Calculated properties

InAl4P3Se3 in Pmm2 by MACE-MPA-0 (machine-learned potential) → mean atomic volume 24.2 Å^3/atom
ZnAgSbO4 in I-4 by HSE06 → mean atomic volume 17.1 Å^3/atom
Ga4Sr in I4/mmm by r2SCAN → mean atomic volume 20.9 Å^3/atom; vs measured: volume 21.19 Å³/atom (diffraction)
FeRhP6 in C2/m by r2SCAN → mean atomic volume 15.4 Å^3/atom
Cu2Fe5(PO4)6 in P-1 by r2SCAN+U → mean atomic volume 11.1 Å^3/atom; vs measured: volume 10.98 Å³/atom (diffraction)
Rh3V2MgSb3 in Cc by r2SCAN → mean atomic volume 18.6 Å^3/atom
MoW2Ta2 in I4mm by r2SCAN+rVV10 → mean atomic volume 16.4 Å^3/atom
MgSi2B2 in P-3m1 by r2SCAN+rVV10 → mean atomic volume 12.2 Å^3/atom